Computed values

According to AM05, an Au dopant on a Ni site (Au_Ni) in Ti3Ni4Ge2Si2 (No. 12) (1 in every 12 substituted) (remark: doubtful: it includes the strain energy of another functional's geometry) has a ΔE_sub of 1.70 eV.
At the r2SCAN+D4 level, C4H8N10O8 (P-1) shows a volume of 9.5 Å³/atom. Experiment gives it a volume of 9.79 Å³/atom (296 K, diffraction).